Calculated properties

When MgHg2ZnSe4 (R3m, rhombohedral) is calculated with hybrid DFT (HSE06), the computed minimum direct band gap is 0.910 eV. When HfPd5Al4 (P4/mmm, tetragonal) is calculated with DFT (r2SCAN), the C11 is 193 GPa, the C12 is 153 GPa, the C13 is 148 GPa, the C33 is 225 GPa, the C44 is 87.7 GPa and the C66 is 80.6 GPa. When AgHg2GaSe4 (I-42m, tetragonal) is calculated with QSGW with the vertex, the fundamental gap from vertex-corrected quasiparticle self-consistent GW is 0.76 eV and the minimum vertical gap Eg,dir at the vertex-corrected QSGW level is 0.76 eV. We ran r2SCAN+rVV10 on Rb4SnSiS6 (Cm) and found that its computed direct band gap is 2.76 eV and its computed Eg^SOC is 2.76 eV. When a (110)-oriented Zn2SnGeAs4 surface (I-4, tetragonal) (terminated by As over ZnGe and, on the other side, terminated by ZnSnAs2 over As) is calculated with DFT (r2SCAN), the surface energy averaged over both terminations is 0.68 J m⁻² and the half the trace of the mean surface stress tensor (tensile positive) is 0.6 N/m. We ran r2SCAN + SOC on mobile electrons in Bi2Te2Se (P2_1/m, monoclinic) (remark: The undoped crystal's own electrons and holes change the coefficient by 10 μV/K or more up to 10¹⁹ per cm³ at 300 K, up to 10²⁰ at 600 K and up to 10²⁰ at 900 K, and the second set's often at heavier doping and lower temperature too. Those values hang on the gap, and on giving electrons and holes the same relaxation time. r2SCAN usually makes a gap too narrow. HSE06 gives these bands a gap of 0.17 eV) and found that its Seebeck coefficient at 300 K and a carrier concentration of 1e+18 cm⁻³ is -140 μV/K, its Seebeck coefficient at 300 K and a carrier concentration of 1e+19 cm⁻³ is -180 μV/K, its Seebeck coefficient at 300 K and a carrier concentration of 1e+20 cm⁻³ is -124 μV/K and its Seebeck coefficient at 300 K and a carrier concentration of 1e+21 cm⁻³ is -24 μV/K. When SnPtO4 (Cmmm, orthorhombic) is calculated with optB88-vdW, the V/N is 12.1 Å³ per atom. We ran r2SCAN+rVV10 with HSE06 band edges on Rh (111) in contact with Y2O3 (110) and found that its electron Schottky barrier is 2.71 eV. We ran DFT (r2SCAN) on TbCuAs2 (P4/nmm, tetragonal) and found that its calculated density is 8.25 g cm⁻³. We ran DFT (r2SCAN) on Mg2Ir3PdSn4 (P-4m2, tetragonal) and found that its total DOS at the Fermi energy calculated with SOC is 0.40 per eV per atom. We ran DFT (r2SCAN) on Ti4MnIr3 (I4/mmm) and found that its DOS at the Fermi level is 0.73 per eV per atom. We ran SevenNet-0+D3(BJ) (machine-learned potential) on Lu2ScInGaN5 (Imm2, orthorhombic) (remark: doubtful: the cell and its end members may not have kept one structure) and found that its mixing enthalpy with respect to Imm2 Sc3InGaN5 and Imm2 Lu3InGaN5 is 4.737 meV atom⁻¹. When Heusler Pd2TiAl (Fm-3m, cubic) is calculated with DFT (r2SCAN), the bulk modulus B0 is 172 GPa. When Cs2Rb3KI6 (C2/m, monoclinic) is calculated with r2SCAN+rVV10, the energy above the ground-state hull is 22 meV atom⁻¹, the cohesive energy Ec is 2.86 eV/atom, the calculated density is 3.63 g cm⁻³ and the E_form (SOC) is -1.703 eV/atom. When Ce3BeCrS7 (P6_3, hexagonal) is calculated with r2SCAN+U (remark: without LO-TO splitting), the top zone-centre optical mode is 524 1/cm. When Ba5Mo2N7 (P-1, triclinic) is calculated with DFT (r2SCAN), the per-atom electron population of the occupied Ba(5p) states is 5.9, the occupied Ba 5p band center relative to the valence band maximum is -13.10 eV, the per-atom electron population of the occupied Mo(4d) states is 4.0, the occupied Mo 4d band center relative to the valence band maximum is -4.00 eV, the per-atom electron population of the occupied N(2p) states is 4.3 and the occupied N 2p band center relative to the valence band maximum is -2.74 eV. When TiGaAl2 (P4/mmm) is calculated with DFT (r2SCAN), the zz component of the Ti electric-field-gradient tensor in its principal axis system is -1.24 ×10²¹ V/m², the η of the EFG at Ti is 0.00, the magnitude of CQ(Ti) is 7.41 MHz, the highest nuclear quadrupole resonance frequency of titanium is 1.59 MHz, the zz component of the Ga electric-field-gradient tensor in its principal axis system is 4.91 ×10²¹ V/m² and the η of the EFG at Ga is 0.00. When a carbon-on-oxygen substitution (C(O)) in amorphous ZnSnO (atomic ratio Zn:Sn:O = 20:20:60) (⟨…⟩ over sites) is calculated with hybrid DFT (HSE06) (remark: this method missed its lab check; a learned potential made the glass; only 2 of 6 sites gave a value), the E_vert(+1→+2) referenced to the valence band maximum is 1.29 eV, the +1 → +2 charge transition level below the conduction band bottom, atoms fixed in the relaxed structure of charge state +1 is 1.29 eV, the E_vert(-1→-2) referenced to the valence band maximum is 3.25 eV and the -1 → -2 charge transition level below the conduction band bottom, atoms fixed in the relaxed structure of charge state -1 is -0.75 eV. We ran r2SCAN+rVV10 on CaLa4Y3Te8 (R-3m, rhombohedral) and found that its ħω_p is 4.10 eV, its rms Fermi velocity ⟨v_F²⟩^(1/2) is 6.04 ×10⁵ m/s, its ρλ is 18.8 ×10⁻¹⁶ Ω m², its minimum unscreened plasma frequency is 4.02 eV, its largest principal plasma frequency is 4.26 eV and its resistivity scaling figure of merit ρλ for the best axis is 17.6 ×10⁻¹⁶ Ω m². We ran DFT (r2SCAN) on La3YGa4O12 (R3c, rhombohedral) and found that its V/N is 11.6 Å³ per atom. We ran r2SCAN+rVV10 with HSE06 band edges on a TlAlF4 (001)/cubic LaAlO3 (100) heterostructure and found that its valence band offset ΔEv (positive if lower in LaAlO3) is -1.16 eV and its conduction band offset ΔEc (positive if lower in LaAlO3) is -0.764 eV. We ran DFT (r2SCAN) on Rh6Ir2Pt (C2/m, monoclinic) and found that its width of the hyperbolic region is 0.00 eV and its average interband ε₂ between 800 and 2500 nm is 72. When CdHg2Zn2Te5 (R3m, rhombohedral) (fixed MgHg2Zn2Te5 cell) is calculated with DFT-PBEsol, the lowest optical-branch frequency at the BZ center (negative for an imaginary mode) is 18.07 1/cm. We ran DFT (r2SCAN) on FePt2 (Cmcm) and found that its Fe magnetic moment is 3.41 μB. We ran DFT (r2SCAN) on karrooite (MgTi2O5) (Cmcm) and found that its root mean square displacement (RMSD) of Mg along the crystallographic a axis at 298 K is 0.073 Å, its rms vibrational amplitude of Mg in the b direction at 298 K is 0.072 Å, its square root of the c-axis mean-square displacement (MSD) of Mg at 298 K is 0.069 Å, its root mean square displacement (RMSD) of Ti along the crystallographic a axis at 298 K is 0.060 Å, its rms vibrational amplitude of Ti in the b direction at 298 K is 0.062 Å and its square root of the c-axis mean-square displacement (MSD) of Ti at 298 K is 0.067 Å. When TiW (110) [bcc (110)]/LuVO4 (100) is calculated with r2SCAN+rVV10, the shortest interatomic distance across the interface is 1.93 Å and the dipole potential step across the interface is -0.22 eV. We ran DFT (r2SCAN) on Mg2GeSiN4 (Pmn2_1, orthorhombic) and found that its specific heat at constant volume at 298 K is 0.622 kJ/(kg K). When C13H12N2O2 (P-1, triclinic) (under an applied pressure of 3 GPa) is calculated with HSE06+D3(BJ), the V/N is 7.9 Å³ per atom. As measured, C13H12N2O2 (P-1) at ambient pressure has a volume of 10.06 Å³/atom (298 K, diffraction). We ran DFT (r2SCAN) on CaAu(SeO3)2 (C2/c, monoclinic) and found that its magnetic moment per atom is 0.00 μ_B/atom. When Y2Sc3Se6 (C2/m) is calculated with DFT (r2SCAN), the DOS at the Fermi level is 0.47 per eV per atom. We ran DFT (r2SCAN) on Pt6AgAu3Cu4 (P1, triclinic) and found that its V/N is 14.9 Å³ per atom. When BaCrF5 (P2_12_12_1, orthorhombic) (T = 300 K) is calculated with r2SCAN+U, the cubic force at classical thermal amplitudes (% of harmonic) is 19, the four-phonon percentage of the total scattering rate of heat-carrying phonons is 11 and the percentage contribution of tunneling to thermal conductivity is 25.